Calculated properties

triclinic Pb4BiO8P (P-1) was studied in r2SCAN+rVV10, where its 6s orbital population per Pb atom (occupied states) equals 1.7, its normalized first moment of the occupied Pb 6s projected density of states about the VBM equals -5.61 eV, its 6p orbital population per Pb atom (occupied states) equals 1.1, its normalized first moment of the occupied Pb 6p projected density of states about the VBM equals -2.76 eV, its 6s orbital population per Bi atom (occupied states) equals 1.7 and its normalized first moment of the occupied Bi 6s projected density of states about the VBM equals -8.31 eV.
monoclinic ZnSeF (C2) ((001) biaxial strain, ε∥ = +2.4%, ε⊥ = 0) was studied in r2SCAN, where its strain energy Es equals 4.684 meV/atom and its avg. in-plane stress (+ = tension) equals 1.424 GPa.
Measurements on Mo4O11 (Pna21) find a volume of 15.03 Å³/atom (diffraction). Mo4O11 (P1) was studied in r2SCAN+U, where its cell volume per atom equals 16 Å^3/atom.
Within HSE06, a (0001) slab of rhombohedral Al4NiRh2 (R-3m) (6.7 Å slab) (remark: doubtful) is found to have an electron work function of 4.2 eV.
Within PET-OMat-S (machine-learned potential), rhombohedral Mo2V3 (R-3m) (uniaxial strain ε = -2.25% along [0001]) is found to have a cell volume per atom of 14 Å^3/atom.
Within DD-RSH-CAM, interstitial H in Mg2TiO4 (P4122) is found to have a transition level ε(+/0) measured from the VBM of 4.92 eV, a transition level ε(+/0) measured down from the CBM of 2.19 eV, a transition level ε(0/−) measured from the VBM of 6.81 eV and a transition level ε(0/−) measured down from the CBM of 0.30 eV.
Within PET-OMat-S (machine-learned potential), tetragonal VTa5 (P4/mmm) (uniaxial strain ε = -3% along [110]) is found to have a cell volume per atom of 17 Å^3/atom.
weberite CrMnNa2F7 was studied in r2SCAN+U, where its θCW equals -13 K.